DFT results

At the r²SCAN+rVV10 level, AgGeTe2 in Pmn21 shows an electric field gradient (EFG) V$_{zz}$ at silver nuclei of 5.98 ×10²¹ V/m², a silver electric field gradient (EFG) asymmetry parameter of 0.01, an electric field gradient (EFG) V$_{zz}$ at germanium nuclei of -8.22 ×10²¹ V/m², a germanium electric field gradient (EFG) asymmetry parameter of 0.37, a Ge NQCC (absolute value) of 39.0 MHz and a highest-frequency Ge NQR line of 6.42 MHz.

At the r²SCAN+rVV10 level, Ti(10$\bar{1}$0)/NaBiO$_{3}$(0001) shows a shortest interatomic distance across the interface of 1.85 Å and an interface dipole (ID) of 0.34 eV.

According to r²SCAN+rVV10, Ag$_{2}$SO$_{4}$(011)/CdTe(110) has a work of separation of 0.60 J/m², a shortest interatomic distance across the interface of 2.26 Å and an interface dipole (ID) of 0.76 eV.

At the HSE06 level, tetragonal AlGa$_{2}$BiN$_{4}$ in I$\bar{4}$, #82 shows a theoretical min. direct gap of 1.948 eV.

According to r2SCAN, orthorhombic AlMg$_{2}$NaF$_{8}$ in Cmmm, #65 has a density of states effective mass for electrons of 0.55 m_0, a 300 K effective density of conduction-band states N$_{C}$ of 1e+19 cm⁻³, a ΔE to next CB of 3.82 eV, a valence-band hole effective mass of 9.1 m_0, a m$_{dh}$* of 18 m_0 and a N$_{V}$ (300 K) of 2e+21 cm⁻³.

At the r2SCAN level, trigonal Nb$_{2}$SnAuS$_{4}$ in P$\bar{3}$m1, #164 shows a DOS at E$_{F}$ of 0.22 per eV per atom.

According to r2SCAN, tetragonal Sn$_{4}$Au$_{3}$IrBa$_{2}$ in P$\bar{4}$m2, #115 has an electric field gradient (EFG) V$_{zz}$ at barium nuclei of -1.38 ×10²¹ V/m², a barium electric field gradient (EFG) asymmetry parameter of 0.82, a Ba NQCC (absolute value) of 7.90 MHz and a highest-frequency Ba NQR line of 4.37 MHz.

According to r²SCAN+rVV10 with HSE06 band edges, ZnSnO$_{3}$(11$\bar{2}$0) covered by YNiSb(110), coincidence cell 2 has a ΔE$_{v}$ (YNiSb relative to ZnSnO$_{3}$) of 3.01 eV and a ΔE$_{c}$ (YNiSb relative to ZnSnO$_{3}$) of 0.267 eV.

According to HSE06 + spin-orbit coupling, hole transport in hexagonal ordered W$_{0.5}$Mo$_{0.5}$S$_{2}$ in P$\bar{6}$m2, #187 has a thermopower S with 1e+18 carriers/cm³ at 300 K of 445 μV/K, a thermopower S with 1e+19 carriers/cm³ at 300 K of 251 μV/K, a thermopower S with 1e+20 carriers/cm³ at 300 K of 89 μV/K and a thermopower S with 1e+21 carriers/cm³ at 300 K of 29 μV/K.

At the HSE06 level, ZnAuGaSe3 in Cm shows a smallest HSE06 direct gap between the first and second conduction bands near the band edge (up to 5 eV) of 2.09 eV.

According to r²SCAN+rVV10, CsMnBi in P4/nmm has a largest sphere-integrated spin magnetic moment of 4.38 Bohr magnetons. As measured, it has an ordered moment of 4.33 μB (for Mn, at 8.5 K, by neutron diffraction, on a powder).

According to HSE06, Zr3ScAg4 in I4mm has a theoretical bandgap energy of 0.00 eV.